Compound	Space group	System	measured	Method	V/N [Å^3/atom]
Li2CdF4	P21/c	-	-	DFT-r2SCAN	13
CsCl-type ScAg	-	pressure: 5 GPa	ScAg (Pm-3m) at ambient pressure: volume 19.86 Å³/atom (diffraction)	revPBE	20
MgNiAs	P4/nmm	-	-	DFT-r2SCAN	15
Ga1 Pt2 Re1	Fm-3m, No. 225	-	-	DFT-PBEsol	15
La2 Mg1 O4	I4/mmm, No. 139	-	-	DFT-r2SCAN	14
Ca1 Ge1 N2	Pna2₁, No. 33	-	-	DFT-PBEsol	13
rock-salt CsCl	Fm-3m, No. 225	-	volume 43.24 Å³/atom (diffraction)	DFT-PBE	44
C49 ZrSi₂	-	-	volume 16.71 Å³/atom (diffraction)	vdW-DF-cx	17
Mo2 N3 Ta1	P-62m, No. 189	-	-	DFT-PBEsol	10
hcp Sr	P6₃/mmc, No. 194	-	Sr (Fm-3m): volume 56.32 Å³/atom (diffraction)	DFT-PBE	55
Ga1 In1 N2	R3m, No. 160	-	-	DFT (LDA)	13
zinc-blende CdSe	F-43m	at 1.5 GPa	CdSe (P63mc) at ambient pressure: volume 28.05 Å³/atom (diffraction)	Stillinger-Weber (force field)	27
Ca1 Mg1 O8 Sc4	F-43m, No. 216	-	-	DFT-PBE	13
Ag1 Ge2 S4 Tm1	Cm, No. 8	-	-	r2SCAN+rVV10	21
Be1 N2 Ta1	P6₃mc, No. 186	-	-	DFT-r2SCAN	9
LuO(OH)	Pnma	-	-	DFT-HSE06	9
P1 V1 Zr1	Pnma, No. 62	-	volume 15.39 Å³/atom (diffraction)	DFT-r2SCAN	15
rock-salt SnTe	Fm-3m, No. 225	-	volume 31.45 Å³/atom (diffraction)	PET-OMAD-S (machine-learned potential)	31
trigonal Y₂O₂S	-	-	-	RPBE	17
As4 Ta1 W1	Cm, No. 8	-	-	DFT (LDA)	17
Br3 Cr1 Cs1	C2/c, No. 15	-	Br3 Cr1 Cs1 (P63mc): volume 32.44 Å³/atom (diffraction)	r2SCAN+U+rVV10	32
Mo1 Sb4	P4/mcc, No. 124	-	-	r2SCAN+rVV10	26
Mg2 Pt1 Si1	P6₃/mmc, No. 194	-	volume 16.73 Å³/atom (diffraction)	DFT-r2SCAN	17
Cu1 Li1 O1	Cmme, No. 67	-	Cu1 Li1 O1 (I4/mmm): volume 11.50 Å³/atom (diffraction)	DFT-HSE06	10